DFT (PBE) run on Ni2In-type MnNiGe finished: volume per atom = 12.6 Å³/atom
r2SCAN+U run on monoclinic Li₄Mn₅O₁₀ (C2/m) finished: volume per atom = 9.4 Å³/atom
DFT (PBE) run on cubic Mn₅Co₇Si₄ (P4̄3m) finished: volume per atom = 11.1 Å³/atom
DFT (PBEsol) run on tetragonal CdZnTe₂ (P4̄m2) finished: volume per atom = 30.7 Å³/atom
PET-OMAD-S (machine-learned potential) run on MoPt (Pmma) finished: volume per atom = 14.9 Å³/atom
MACE-MPA-0 (machine-learned potential) run on A15 Zr3Sn (Pm-3n) finished: volume per atom = 21.9 Å³/atom [observed: volume 22.31 Å³/atom (diffraction)]
revPBE+D3 run on (C4H8O2)(Cl2) (C2/m) finished: volume per atom = 10.5 Å³/atom
DFT (r2SCAN) run on cubic double perovskite Ba₂LuBiO₆ finished: volume per atom = 15.5 Å³/atom
DFT (PBE) run on AlB2-type MgB2 (P6/mmm) finished: volume per atom = 9.6 Å³/atom [observed: volume 9.68 Å³/atom (diffraction)]
DFT (PBE) run on γ-MoC (P-6m2) finished: volume per atom = 10.4 Å³/atom
DFT (r2SCAN) run on BaSrPtH6 (C2221) finished: volume per atom = 13.3 Å³/atom
DFT (r2SCAN) run on CaGe3Se4 (Pm) finished: volume per atom = 24.8 Å³/atom
DFT (r2SCAN) run on layered LiRhO₂ finished: volume per atom = 9.4 Å³/atom
DFT (PBEsol) run on orthorhombic Ga₂PSb (Pmm2) finished: volume per atom = 24.0 Å³/atom
PET-OMAD-S (machine-learned potential) run on cubic SrF2 (Fm-3m) finished: volume per atom = 15.9 Å³/atom [observed: volume 16.26 Å³/atom (diffraction)]
DFT (PBE) run on cubic sodium hexafluoroniobate (Fm3̄m) finished: volume per atom = 19.3 Å³/atom
DFT (PBEsol) run on α-copper indium diselenide finished: volume per atom = 24.1 Å³/atom [observed: volume 24.30 Å³/atom (293 K, diffraction)]
HSEsol run on triclinic CsBi₂Br₇ (P1̄) finished: volume per atom = 37.1 Å³/atom
DFT (r2SCAN) run on hexagonal NbNi₆Al (P6₃/mmc) finished: volume per atom = 11.5 Å³/atom
PET-OMAD-S (machine-learned potential) run on sphalerite (zinc(II) sulfide), at 7.5 GPa finished: volume per atom = 17.7 Å³/atom [observed: ZnS (F-43m) at ambient pressure: volume 19.78 Å³/atom (diffraction)]
DFT (PBE) run on delafossite silver indium oxide (R3̄m), at 8 GPa finished: volume per atom = 14.6 Å³/atom [observed: AgInO2 (R-3m) at ambient pressure: volume 14.63 Å³/atom (diffraction)]
DFT (r2SCAN) run on LuRhO3 (Pnma) finished: volume per atom = 11.1 Å³/atom
DFT (r2SCAN) run on orthorhombic CaPt (Cmcm), no spin finished: volume per atom = 22.8 Å³/atom
r2SCAN+D4 run on monoclinic Ge₂ICl₇ (Cm) finished: volume per atom = 32.4 Å³/atom
DFT (LDA) run on half-Heusler lithium zinc arsenide finished: volume per atom = 16.3 Å³/atom
Tersoff (force field) run on B3 zinc(II) oxide, +1.2% biaxial strain in the (001) plane finished: volume per atom = 11.9 Å³/atom [observed: unstrained ZnO (P63mc): volume 11.80 Å³/atom (diffraction)]
DFT (LDA) run on germanium, at 0.5 GPa finished: volume per atom = 22.6 Å³/atom [observed: Ge (Fd-3m) at ambient pressure: volume 22.63 Å³/atom (298 K, diffraction)]
DFT (LDA) run on rhombohedral InGaN₂ (R3m) finished: volume per atom = 13.2 Å³/atom
DFT (r2SCAN) run on hexagonal NaAuTe (P6₃/mmc) finished: volume per atom = 26.6 Å³/atom [observed: volume 25.54 Å³/atom (diffraction)]
DFT (r2SCAN) run on CrAs (P63/mmc) finished: volume per atom = 16.7 Å³/atom [observed: CrAs (Pnma): volume 15.57 Å³/atom (diffraction)]
DFT (r2SCAN) run on rhombohedral Ti₃N₂ (R3̄c) finished: volume per atom = 11.1 Å³/atom
r2SCAN+rVV10 run on C2H4O2SeS (Pc) finished: volume per atom = 11.4 Å³/atom [observed: volume 11.87 Å³/atom (173 K, diffraction)]